First-principles data

formula  space group  case  functional  result  measured
1T-TiTe2  P-3m1, trigonal  -  r²SCAN+D3(BJ)  cell volume per atom 27.0 Å^3/atom  volume 26.76 Å³/atom (diffraction)
SrZnSi  P63/mmc  -  r2SCAN meta-GGA  shear modulus 43.9 GPa; tensile modulus 104 GPa; ν 0.18; volumetric mass density 4.21 g/cm3; bulk modulus 53.7 GPa; A_U 0.41  density 4.13 g/cm³ (Ni2In type, direct density measurement)
orthorhombic Cd4Hg2SeSTe4  C222, orthorhombic  +1% biaxial strain in the (001) plane  DFT (PBEsol)  cell volume per atom 31.8 Å^3/atom  -
SnPbO2  Pmn21  2 + 2 superlattice  r²SCAN+rVV10  hole effective mass (harmonic mean over directions) 1.163 mₑ  -